1. Rb2LiLuF6 (No. 225): PBEsol, harmonic ratio of upper to lower edge frequency of the lowest phonon band gap (PBEsol, 1 if no gap) 1.06, E_ZPE from PBEsol phonons 36.8 meV per atom, S_vib (298 K, PBEsol) 327 J/(mol K)
2. iron pyrite (FeS2), under 5 GPa: DFT-PBEsol frequency of the lowest Γ-point optical mode (negative values denote imaginary frequencies) 228.4 cm⁻¹, linear CTE α_avg (300 K) 6.211 ppm/K, heat-capacity-weighted average of the mode Grüneisen parameters at 300 K 1.444, heat capacity Cp at 300 K 59.64 J/(mol K), entropy at 298.15 K 47.49 J/(mol K); vs lab value: FeS2 (Pa-3) at ambient pressure: heat capacity 64.2 J/(mol K) (323 K), standard entropy 52.93 J/(mol K) (298 K); FeS2 (pyrite, Pa-3) at ambient pressure: linear thermal expansion coefficient 9.1 10⁻⁶/K (313 K), Grüneisen parameter 1.47
3. hcp Sc: PET-OMAD-S (machine-learned potential) frequency of the lowest Γ-point optical mode (negative values denote imaginary frequencies) 135.3 cm⁻¹, linear CTE α_avg (300 K) 8.456 ppm/K, heat-capacity-weighted average of the mode Grüneisen parameters at 300 K 0.732, heat capacity Cp at 300 K 23.98 J/(mol K), entropy at 298.15 K 34.71 J/(mol K); vs lab value: linear thermal expansion coefficient 10 10⁻⁶/K, Grüneisen parameter 1.16 (hcp (α), 298 K), heat capacity 25.2 J/(mol K) (hexagonal), standard entropy 34.6 J/(mol K) (298.15 K, evaluated compilation)
4. ZrOS (No. 198): DFT-PBEsol frequency of the lowest Γ-point optical mode (negative values denote imaginary frequencies) 137.5 cm⁻¹, linear CTE α_avg (300 K) 5.323 ppm/K, heat-capacity-weighted average of the mode Grüneisen parameters at 300 K 1.027, heat capacity Cp at 300 K 62.10 J/(mol K), entropy at 298.15 K 64.17 J/(mol K)